First-principles data

With r2SCAN meta-GGA, we obtain for h-BN-type ZnO (P63/mmc) a mass per unit volume of 5.97 g/cm³, a decomposition energy ΔEd (compound minus competing phases) of 59 meV per atom and a cohesive energy Ec of 3.73 eV/atom. Experiment gives ZnO (P63mc) a cohesive energy of 174 kcal/mol. Experiment gives ZnO (phase not stated) a density of 5.68 g/cm³ (single crystal, hexagonal, class 6mm).
Calculations on the scandium tantalum beryllium carbide ScTa3BeC4 (P3m1, trigonal) with r2SCAN meta-GGA yield a ΔHf of -0.65 eV/atom.
Calculations on rock-salt ZrC (Fm-3m) with r2SCAN meta-GGA yield a resistivity ρ at 300 K of 18.1 μΩ-cm. In the lab, it shows a resistivity of 42 μΩ cm (298 K).
With r²SCAN, from the Fermi surface, we obtain for Sc2ReC2N (P63/mmc, hexagonal) a mean plasma frequency of 1.77 eV.
With DFT (PBE), we obtain for CuAl2-type Ta2Ni (remark: doubtful: it includes the strain energy of another functional's geometry) a ΔHf of -0.22 eV/atom.
With r2SCAN meta-GGA, we obtain for Lu2Po2Te (R-3m, rhombohedral) an electronic contribution to the dielectric constant from r2SCAN of 10.49.
Calculations on YHS (P-6m2, hexagonal) (temperature: 300, bands: hse06, carriers: holes, doping: 19) with derived from HSE06 and from r²SCAN's bands fitted to HSE06's (with spin-orbit coupling) yield a calculated band gap with SOC of 2.47 eV.
Calculations on the La-Zn compound LaZn (Pm-3m, cubic) (lattice parameters set to LaCd values) with DFT-LDA yield a calculated band gap Eg of 0.00 eV. Measurements on unstrained LaZn (B2, Pm-3m) find a band gap of 0 eV (a metal, no gap).
Calculations on the Sm-Cd-Ga compound SmCd2Ga2 (Imma, orthorhombic) with the free ion's multiplets yield an effective paramagnetic moment μ_eff of the isolated f-electron ion at 300 K of 1.6 μB.
With r2SCAN meta-GGA, we obtain for HfRhGe (Pnma) a mass per unit volume of 11.99 g/cm³, a decomposition energy ΔEd (compound minus competing phases) of -83 meV per atom, a cohesive energy Ec of 6.16 eV/atom and a N(EF) of 0.64 per eV per atom.
With r2SCAN meta-GGA, we obtain for the scandium tantalum carbide ScTa2C3 (I4/mmm, tetragonal) a C-p PDOS at EF of 0.077 per eV per atom of any kind.
With HSE06@PBE, we obtain for the gallium aluminum phosphide Ga7AlP8 (P3m1, trigonal) (-3% (0001) biaxial strain) a calculated minimum direct band gap of 2.766 eV.
Calculations on lithium metasilicate (Li2SiO3) (Cmc21, orthorhombic) with HSE06 hybrid DFT yield a net magnetic moment μ of 0.00 μ_B/atom.
Calculations on europium(II) fluoride (EuF2) (P63/mmc, hexagonal) with r2SCAN meta-GGA yield a mass per unit volume of 7.55 g/cm³, a decomposition energy ΔEd (compound minus competing phases) of 117 meV per atom and a cohesive energy Ec of 5.29 eV/atom. In the lab, EuF2 (cubic, Fm-3m) shows a density of 6.495 g/cm³.
With DFT (PBE), we obtain for the Gd-Pd-Sn compound GdPdSn (Pnma, orthorhombic) a mass per unit volume of 9.26 g/cm³, a decomposition energy ΔEd (compound minus competing phases) of 13 meV per atom, a cohesive energy Ec of 4.43 eV/atom and a N(EF) of 0.61 per eV per atom.
Calculations on ferrous chloride (FeCl2) (R-3, rhombohedral) with DFT (PBE) yield a mass per unit volume of 3.04 g/cm³, a decomposition energy ΔEd (compound minus competing phases) of 166 meV per atom and a cohesive energy Ec of 3.18 eV/atom. Measurements on FeCl2 (R-3m) find a cohesive energy of 234 kcal/mol (298 K). Measurements on FeCl2 (lawrencite, R-3m) find a density of 3.16 g/cm³ (specific gravity).
Calculations on the calcium manganese scandium oxide Ca3Mn4Sc2O11 (C2/m, monoclinic) with r²SCAN+U yield a net magnetic moment μ of 0.00 μ_B/atom.
With r2SCAN meta-GGA, we obtain for CoCrAs2S2 (P21, monoclinic) a mass per unit volume of 5.65 g/cm³ and a cohesive energy Ec of 3.81 eV/atom.
Calculations on the (001) face of palladium monosilicide (PdSi) (Pmmn, orthorhombic) (15.0-Å-thick slab) with WC yield a density of states N(E) averaged over approximately EF ± 0.2 eV of 0.177 states/eV per atom.
With r2SCAN meta-GGA, we obtain for the Sr-Co-Al compound SrCo2Al9 (P6/mmm, hexagonal) a ΔHf of -0.40 eV/atom.
With r2SCAN meta-GGA, we obtain for cadmium cyanamide (CdCN2) (R-3m, rhombohedral) a mass per unit volume of 4.79 g/cm³, a decomposition energy ΔEd (compound minus competing phases) of -13 meV per atom and a cohesive energy Ec of 4.59 eV/atom.
Calculations on β-niobium oxynitride with DFT (PBE) yield a calculated smallest direct gap of 1.78 eV. Experimentally, NbON (P21/c) has a band gap of 2.1 eV (film).
Calculations on dipotassium ditelluride (KTe) (I4/mcm, tetragonal) with r2SCAN meta-GGA yield a mass per unit volume of 3.88 g/cm³, a decomposition energy ΔEd (compound minus competing phases) of 15 meV per atom, a cohesive energy Ec of 2.56 eV/atom and a N(EF) of 0.32 per eV per atom.
Calculations on the cesium rubidium iodide CsRb2I3 (P-3m1, trigonal) with DFT-LDA yield a V/N of 40.5 A^3/atom.